{"formula": "a-Al0.77Hf0.17Sr0.06O1.4N0.11", "xc": "r2SCAN+rVV10", "remark": "a learned potential made the glass; this method failed its lab check; its conductivities tend to be low", "Allen–Feldman thermal conductivity κAF at T = 600 K [W/mK]": 1.28}
{"formula": "Sn3Se3S", "sg": "P2_1/m", "xc": "r2SCAN+rVV10", "second-order elastic constant C44 [GPa]": 20.7, "second-order elastic constant C55 [GPa]": 13.1, "second-order elastic constant C66 [GPa]": 29.7, "second-order elastic constant C15 [GPa]": -6.0, "second-order elastic constant C25 [GPa]": -4.8, "second-order elastic constant C35 [GPa]": -0.6}
{"formula": "Sc3Rh5Pd2P2", "sg": "I4/mmm", "xc": "DFT-r2SCAN", "average Bader volume per Sc atom [Å^3]": 10.3, "average Bader volume per Rh atom [Å^3]": 16.4, "average Bader volume per Pd atom [Å^3]": 22.8, "average Bader volume per P atom [Å^3]": 14.4}
{"formula": "zirconium monogermanide", "sg": "Pnma", "xc": "DFT (LDA)", "calculated band gap [eV]": 0.0, "lab value": "band gap = 0 eV (metallic, no gap)"}
{"formula": "TiNi6Ga", "sg": "P4/mmm", "xc": "DFT-r2SCAN", "m(Ti) [μB]": -0.08}
{"formula": "PtSeTe", "sg": "C2/m", "xc": "PET-OMat-S (machine-learned potential)", "ΔEf [eV per atom]": -0.4}
{"formula": "scheelite-type barium molybdate(VI)", "case": "substitutional N on the O site", "xc": "r2SCAN with HSE06 band edges", "ZPL of the conduction-band-to-defect transition (initial charge state 0) [eV]": 3.03, "structural relaxation energy after a defect of charge 0 captures an electron [eV]": 0.96, "mean phonon energy of the q → q − 1 electron-capture transition with q = 0 [meV]": 73, "luminescence band maximum for radiative capture of an electron by the defect with charge 0 [eV]": 2.07, "FWHM at 300 K of the luminescence from electron capture by a centre of charge 0 [eV]": 0.66}
{"formula": "scandium sesquioxide", "sg": "Pna2_1", "xc": "DFT-r2SCAN", "atomic volume [Å³ per atom]": 12, "lab value": "Sc2O3 (Ia-3): volume = 11.80 Å³/atom (diffraction)"}